AlB2-type TiB2 [P6/mmm] was studied in PW91, where its average volume per atom equals 9 A^3/atom. In the lab, TiB2 (P6/mmm) shows a volume of 8.55 Å³/atom (diffraction). trigonal aluminum fluoride oxide [P3̄, trigonal] (no spin) was studied in r2SCAN+rVV10, where its density equals 3.54 g/cm^3 and its cohesive energy equals 6.03 eV atom⁻¹. Within rev-vdW-DF2, a 2D form of orthorhombic HO₂Sc [Cmc2₁, orthorhombic] (1 layer) is found to have an energy of cleavage of 0.8 J m⁻². Within DFT (PBEsol), cubic ordered Sc₀.₇₅In₀.₂₅N [Pm3̄m, cubic] is found to have a theoretical band gap of 0.4 eV. tetragonal Cu₂EuKTe₄ [P4mm, tetragonal] was studied in DFT (r2SCAN), where its density equals 6.23 g/cm^3, its energy above the convex hull of competing phases equals 28 meV per atom, its cohesive energy equals 3.27 eV atom⁻¹ and its DOS(E_F) equals 0.49 per eV per atom. tetragonal Hf₂N₂TaW [P4mm, tetragonal] was studied in DFT (r2SCAN), where its E_f equals -0.5 eV atom⁻¹. Within EAM (force field), orthorhombic TiW₂ [Cmmm, orthorhombic] is found to have an average volume per atom of 16 A^3/atom. Within r2SCAN+rVV10, hexagonal AsBa₂Cl [P6₃/mmc, hexagonal] is found to have a theoretical smallest direct gap of 1.41 eV. Within DFT (PBE), orthorhombic sodium metathioantimonite [Pnma, orthorhombic] is found to have a density of 3.36 g/cm^3, an energy above the convex hull of competing phases of 39 meV per atom and a cohesive energy of 3.13 eV atom⁻¹. In experiments on NaSbS2 (β, NaCl type, high-temperature modification, Fm-3m), the density is 3.54 g/cm³ (directly measured, not X-ray density). monoclinic BrF₅Pb₂Sn [Cm, monoclinic] was studied in r2SCAN+rVV10, where its total (electronic + ionic) dielectric constant equals 42. cubic zinc aluminum sulfide [Fd3̄m, cubic] was studied in DFT (PBEsol), where its minimum optical phonon frequency ω_min at the Γ point (imaginary modes negative) equals 121.6 cm⁻¹, its lattice thermal conductivity (κ_xx + κ_yy + κ_zz)/3 at 300 K equals 12.35 W/(m K) and its direction-averaged lattice contribution to the thermal conductivity at 300 K with every element isotopically pure equals 12.52 W/(m K). Within rev-vdW-DF2, orthorhombic butter of arsenic [P2₁2₁2₁, orthorhombic] is found to have a conduction-band effective mass of 1.02 mₑ. Within DFT (r2SCAN), Ruddlesden-Popper Sr2TiO4 [I4/mmm] is found to have a density of 5.01 g/cm^3, an energy above the convex hull of competing phases of -11 meV per atom and a cohesive energy of 6.15 eV atom⁻¹. Experiment gives it a density of 4.7 g/cm³. rhombohedral LaMgNaO₆Te [R3, rhombohedral] was studied in DFT (r2SCAN), where its net magnetic moment μ equals 0.0 μ_B/atom. NbW2MoS8 [P-6m2] was studied in r2SCAN+rVV10, where its average DOS within approximately ±0.4 eV of the Fermi level equals 0.183 states/eV per atom. Within DFT (PBEsol), hexagonal ordered Sn₀.₅Si₀.₅ [P6₃mc, hexagonal] (remark: doubtful: it includes the strain energy of another functional's geometry) is found to have a mixing energy relative to Si and Sn in the P63/mmc structure of 138.7 meV per atom. MgIn2Si2O8 [P21/c] was studied in DFT (r2SCAN), where its theoretical smallest direct gap equals 3.83 eV. monoclinic B₃KNa₂O₆ [C2/c, monoclinic] was studied in DFT (r2SCAN), where its density equals 2.47 g/cm^3, its energy above the convex hull of competing phases equals 17 meV per atom and its cohesive energy equals 5.65 eV atom⁻¹. Within DFT (r2SCAN), monoclinic InNa₅Se₄ [C2/c, monoclinic] is found to have an E_f of -1.2 eV atom⁻¹. hexagonal CaHgIn [P6₃/mmc, hexagonal] was studied in DFT (r2SCAN), where its E_f equals -0.5 eV atom⁻¹. Within DFT (PBEsol), alpha-titanium is found to have a bulk resistivity at room temperature of 51 uOhm cm. As measured, Ti (P63/mmc) has a resistivity of 42 μΩ cm (bulk). Within DFT (PBE), rock salt lead monotelluride [Fm3̄m, cubic] is found to have an incompressibility of 39 GPa. When it is measured, the bulk modulus is 38.9 GPa (NaCl-type, 298 K, X-ray diffraction). Within hybrid DFT (HSE06), Ca4SnS5 [I4/mmm] is found to have an E_f of -1.9 eV atom⁻¹. triclinic InO₄W [P1̄, triclinic] was studied in DFT (r2SCAN), where its shear modulus μ equals 77 GPa and its Young modulus equals 204 GPa.